crystal  space group  method  volume per atom [Å³/atom]  experiment
V4Mo3Pd  P4/mmm, No. 123  r²SCAN  14.2  -
BaB6  Pm-3m, No. 221  PBE  11.1  volume = 11.11 Å³/atom (diffraction)
Ra2TeH2  I4/mmm, No. 139  PET-MAD-S 1.6 (machine-learned potential)  30.8  -
MgCd7Te8  F-43m, No. 216  r²SCAN+rVV10  34.4  -